{"compound": "Li2ThSnBr8", "space_group": "P-1", "method": "r2SCAN+rVV10", "distance to the next valence band [eV]": 0.84}
{"compound": "AgAu2Sn2", "space_group": "Immm", "method": "r²SCAN", "field gradient Vzz (Ag) [×10²¹ V/m²]": 6.88, "field gradient Vzz (Sn) [×10²¹ V/m²]": 3.76, "field gradient's asymmetry (Sn)": 0.45}
{"compound": "Y3AgPd2Si2Ge", "space_group": "Amm2", "method": "r²SCAN", "lattice constant a [Å]": 4.148, "lattice constant b [Å]": 11.91, "lattice constant c [Å]": 7.052, "density [g/cm³]": 6.827, "mean distance to the nearest neighbour [Å]": 2.713, "shortest distance from Ag to its first shell of neighbours [Å]": 2.731}
{"compound": "ScO(NO3)", "space_group": "Cmme", "method": "rev-vdW-DF2", "volume [Å³/atom]": 13}
{"compound": "Zr5CuSn3", "space_group": "P6_3/mcm", "system": "neutral vacancy on the Sn sublattice, Sn-rich growth conditions", "method": "r²SCAN", "unrelaxed formation energy [eV]": 4.10}
{"compound": "Ga2S3", "space_group": "Imm2", "method": "r²SCAN", "largest shear thickness coupling k2 [%]": 3.4, "largest clamped film e31f [C/m²]": 0.26, "largest harvesting figure [GPa]": 0.88}
{"compound": "Al5C3N", "space_group": "P6_3/mmc", "system": "N interstitial, defect formation energy minimized over growth conditions", "method": "r2SCAN with HSE06 band edges", "formation energy with Fermi level at valence band top (charge -1) [eV]": 5.17}
{"compound": "CaLa2SnO6", "space_group": "R3", "method": "r²SCAN", "lowest optical phonon at the zone centre (negative if imaginary) [cm⁻¹]": 80.70, "mean electronic relative permittivity": 4.139, "long-wavelength refractive index (mean over directions)": 2.034, "birefringence (extraordinary less ordinary index)": -0.077}
{"compound": "LaAg2GaGe", "space_group": "P4/nmm", "method": "r²SCAN", "electrons per atom (filled shells, Ga 4s)": 1.3, "band centre from the Fermi level (filled shells, Ga 4s) [eV]": -6.32, "electrons per atom (filled shells, Ga 4p)": 2.3, "band centre from the Fermi level (filled shells, Ga 4p) [eV]": -2.74, "electrons per atom (filled shells, Ge 4s)": 1.5, "band centre from the Fermi level (filled shells, Ge 4s) [eV]": -8.62}
{"compound": "PtAg6Au5", "space_group": "Immm", "method": "r²SCAN", "nearest neighbours (Pt–Au) [Å]": 2.85, "nearest neighbours (Ag–Ag) [Å]": 2.86, "nearest neighbours (Au–Au) [Å]": 2.87}
{"compound": "W2Co3Al", "space_group": "Cmmm", "method": "r²SCAN", "remark": "doubtful: a missing or small moment may come from starting with too little spin, or none", "formation energy [eV/atom]": 0.0}
{"compound": "Bi12MnO20", "space_group": "C2", "method": "r2SCAN+U", "formation energy [eV/atom]": -1.4}
{"compound": "RbCuPuBr6", "space_group": "C2/c", "method": "r2SCAN+U+rVV10", "nearest neighbours (Cu–Br) [Å]": 2.48, "nearest neighbours (Pu–Br) [Å]": 2.78, "nearest neighbours (Rb–Br) [Å]": 3.35}
{"compound": "MgZn3Se4", "space_group": "P-43m", "system": "Se vacancy, in the growth that favours it most", "method": "r2SCAN with HSE06 band edges", "formation energy with Fermi level in mid gap [eV]": 1.87}
{"compound": "Ba6SrZr(BO3)6", "space_group": "R-3", "system": "Ni on Zr's site", "method": "HSE06", "remark": "further charges may be stable", "transition level above valence band (-3/-4) [eV]": 5.36, "transition level below conduction band (-3/-4) [eV]": 0.52}
{"compound": "BeZnGe2As4", "space_group": "I-4", "method": "SevenNet-l3i5+D3(BJ) (machine-learned potential)", "remark": "without LO-TO splitting", "highest zone-center phonon frequency [cm-1]": 517}
{"compound": "MgMnO3", "space_group": "Pnma", "method": "r2SCAN+U", "largest spin moment within a sphere [μB]": 2.55, "mean spin splitting in the top 1 eV of filled states [eV]": 0.035, "mean spin splitting in the bottom 1 eV of empty states [eV]": 0.022, "best other order less best altermagnet [meV per magnetic atom]": 1.3, "experiment": "MgMnO3 (R-3): ordered moment 2.527 μB (for Mn, 3 K, powder neutron diffraction)"}
{"compound": "TiMnCoGa", "space_group": "F-43m", "method": "LDA", "Poisson's ratio (Hill average)": 0.297, "longitudinal speed of sound in a polycrystal [km/s]": 6.673, "transverse speed of sound in a polycrystal [km/s]": 3.586, "elastic Debye temperature [K]": 523.9}
{"compound": "Cs2Np2VSe6", "space_group": "C2/m", "method": "r2SCAN+rVV10", "site moments (Np) [μB]": 3.20, "site moments (V) [μB]": 2.33}
{"compound": "NASICON-type NaSn2(PO4)3", "space_group": "R-3c", "system": "H in an interstitial position", "method": "r2SCAN with HSE06 band edges", "transition level above valence band (+1/-1) [eV]": 3.95, "transition level below conduction band (+1/-1) [eV]": 1.41}
{"compound": "Sc3CoRu2Ga3", "space_group": "P-62m", "method": "r²SCAN", "formation energy [eV/atom]": -0.5}
{"compound": "Ca5AgO6", "space_group": "C2/m", "method": "r²SCAN", "energy above hull [meV/atom]": 40, "cohesive energy [eV/atom]": 5.21, "density [g/cm³]": 4.11}
{"compound": "epsilon-tantalum nitride", "space_group": "P-62m", "system": "(0001) plane strained biaxially by +0.8%", "method": "HISS+SOC", "volume [Å³/atom]": 11, "experiment": "unstrained TaN (P-62m): volume 11.34 Å³/atom (diffraction)"}
{"compound": "Ba4ZnIn", "space_group": "P4/mmm", "method": "r2SCAN+rVV10", "unscreened plasma energy of free electrons [eV]": 2.75, "least unscreened plasma energy over polarisations [eV]": 1.24, "lowest plasmon [eV]": 8.18, "plasmonic quality −ε1/ε2 at 633 nm": 0.47, "sunlight absorbed by an opaque piece [%]": 44, "daylight through a 10 nm film [%]": 46}
{"compound": "GaAlN2", "space_group": "Pmc21", "system": "Ga vacancy", "method": "HSE06", "transition level above valence band (-2/-3) [eV]": 2.80, "transition level below conduction band (-2/-3) [eV]": 1.58}
{"compound": "TaGa", "space_group": "P2_1/m", "method": "rMS-RPBEl", "volume [Å³/atom]": 16}
{"compound": "ScHfTiC2", "space_group": "P-3m1", "method": "r²SCAN", "remark": "the magnetic order is undecided", "net magnetic moment [μB/atom]": 0.0}
{"compound": "Sr2ThLi2S5", "space_group": "C2/m", "method": "HSE06", "lowest optical phonon at the zone centre (negative if imaginary) [cm⁻¹]": 65.73}
{"compound": "SrC18", "space_group": "P-62m", "method": "r2SCAN+rVV10", "reflectance (450 nm) [%]": 14, "reflectance (550 nm) [%]": 18, "reflectance (633 nm) [%]": 31, "reflectance (650 nm) [%]": 33}
{"compound": "TlTbP2Se6", "space_group": "P21", "method": "r2SCAN and r2SCAN+rVV10", "largest Pockels coefficient [pm/V]": 4.08, "largest n3r [pm/V]": 82.8, "largest n3r over the permittivity along the field [pm/V]": 7.06}
{"compound": "CaBeGe", "space_group": "P6_3/mmc", "method": "r²SCAN", "net magnetic moment [μB/atom]": 0.0}
{"compound": "Cd3Hg4ZnTe8", "space_group": "Pm", "system": "neutral vacancy on the Te sublattice (site 6 of 8), simulation box of 32 atoms", "method": "r2SCAN+D4", "calculated widest gap near the Fermi level [eV]": 0.576, "calculated gap between filled and empty levels [eV]": 0.576}